Calculated properties

NH4HS2O7 in P21/c by r²SCAN+rVV10 => DOS effective mass m<sub>d</sub>* of the conduction band 0.61 mₑ, effective density of states at the conduction band edge at room temperature 1.2e+19 cm^-3, energy offset of the second conduction band from the first 0.70 eV, hole effective mass m<sub>h</sub>* 24 mₑ, hole density-of-states effective mass 15 mₑ, effective density of states at the valence band edge at room temperature 1.5e+21 cm^-3
Ca<sub>3</sub>Pt<sub>2</sub> in P-3m1 by r2SCAN meta-GGA => real part of the dielectric function at 633 nm -0.98, dielectric loss factor ε″ at 633 nm wavelength 6.5
Ba<sub>2</sub>CuSb<sub>2</sub> in C2/m by r²SCAN+rVV10 => CIE L* 71, redness (a*) -3, CIELAB yellow-blue coordinate b* 3, CIELAB chroma 5
monoclinic O<sub>2</sub>W in P2<sub>1</sub>/c by r²SCAN+U => average net Bader charge per W atom 2.47 e, average net Bader charge per O atom -1.24 e
C<sub>2</sub>SbTi<sub>4</sub>Zn in P-6m2 by DFT (PBEsol) (remark: without LO-TO splitting) => highest-frequency Γ mode without LO–TO splitting 631 cm⁻¹
Ir<sub>3</sub>O<sub>8</sub>Sr<sub>2</sub> in C2/m by HSE06 hybrid DFT => calculated band gap 1.43 eV
BeC<sub>4</sub>Mg in Cmmm by r2SCAN meta-GGA => ΔH<sub>f</sub> 0.47 eV/atom
Ni<sub>5</sub>Si in Cmmm by r²SCAN+rVV10 => largest local moment 0.46 μB, μ_0M_s 0.35 T, modulus of the electron spin polarization P(E<sub>F</sub>) 53 %, FM stabilisation energy against the most favourable competing order 15 meV per magnetic atom
A15 IrNb<sub>3</sub> by HISS => D(E) averaged from about 0.4 eV below to about 0.4 eV above E<sub>F</sub> 0.394 states/eV per atom
film of Ti<sub>2</sub>AlN(0001) on Ca<sub>5</sub>P<sub>3</sub>O<sub>12</sub>F(0001) by r²SCAN+rVV10 (remark: this method failed a lab check: work of separation) => interfacial work of separation 0.79 J/m²
Gd<sub>2</sub>O<sub>7</sub>Ti<sub>2</sub> in Fd-3m by r²SCAN+U => magnetic moment per atom 0.00 μ_B/atom
CaIrO<sub>3</sub> in Pnma, (0 0 1) slab, 10.5 Å thick layer by HISS (remark: doubtful: it includes the strain energy of another functional's geometry) => E<sub>surf</sub> 1.79 J/m²
AlCoRhZr in F-43m by r2SCAN meta-GGA => Zr 4d contribution to N(E<sub>F</sub>) in states per eV per Zr atom 0.33, Co 3d contribution to N(E<sub>F</sub>) in states per eV per Co atom 0.24, Rh 4d contribution to N(E<sub>F</sub>) in states per eV per Rh atom 0.29, Al 3p contribution to N(E<sub>F</sub>) in states per eV per Al atom 0.24
C10H8N4O14SYb2 in C2/c by r²SCAN+rVV10 => energy of exfoliation 45.6 meV Å⁻², energy of exfoliation 49 meV per atom, monolayer ionization energy 6.18 eV
GeNb<sub>3</sub>O<sub>24</sub>P<sub>6</sub> in R3 by r2SCAN meta-GGA => ΔH<sub>f</sub> -2.50 eV/atom
C<sub>4</sub>H<sub>9</sub>N<sub>7</sub> in P2<sub>1</sub>/m, at 2 gigapascals by MACE-MPA-0+D3(BJ) (machine-learned potential) (remark: doubtful: it relaxed to a cell whose proportions differ from the given one's by over 8%) => volume per atom 9.1 Å³ per atom [experiment: C4H9N7 (P21/m) at ambient pressure: volume 9.42 Å³/atom (273 K, diffraction)]
InRh<sub>4</sub>Sc<sub>3</sub> in R-3m by r2SCAN meta-GGA => ρλ along the worst axis 44.7 ×10⁻¹⁶ Ω m²
Ta<sub>4</sub>Ti in R-3m, under biaxial strain of -1.2% in the (0001) plane by EAM (force field) => softest optical mode frequency at q = 0 (negative if unstable) 105.6 cm⁻¹
CdInPS in R3m by r²SCAN's bands fitted to HSE06's (with spin-orbit coupling) => SOC-included HSE06 gap of the input bands 1.64 eV
N<sub>2</sub>UV in Pnma by r2SCAN meta-GGA => nearest-neighbour V–N distance 2.05 Å, nearest-neighbour U–N distance 2.34 Å
BMo<sub>2</sub>Ru<sub>6</sub> in Fm-3m by r2SCAN meta-GGA => ΔH<sub>f</sub> -0.09 eV/atom
H<sub>10</sub>O<sub>18</sub>S<sub>2</sub>Zn<sub>7</sub> in P-1 by r2SCAN meta-GGA => shear modulus 25.4 GPa, Young's modulus 67.4 GPa, Poisson's ratio ν 0.33, calculated density 3.80 g/cc, bulk modulus 63.5 GPa, elastic anisotropy (universal index) 1.1
F<sub>2</sub>GeOSn in C2/m by r²SCAN+rVV10 => 5s-projected electron count per Sn site in the occupied bands 1.6, tin 5s band centre (filled states only, valence band top at zero) -3.96 eV, 5p-projected electron count per Sn site in the occupied bands 1.1, tin 5p band centre (filled states only, valence band top at zero) -3.18 eV, 4s-projected electron count per Ge site in the occupied bands 1.5, germanium 4s band centre (filled states only, valence band top at zero) -4.63 eV
F<sub>6</sub>InPd in P-1, uniaxially strained by +2.4% along [100], zero transverse strain by DFT (PBEsol) (remark: doubtful: the average over energy may be far from the value at the Fermi level itself, and can even change the other way) => D(E) averaged from about 0.2 eV below to about 0.2 eV above E<sub>F</sub> 0.559 states/eV per atom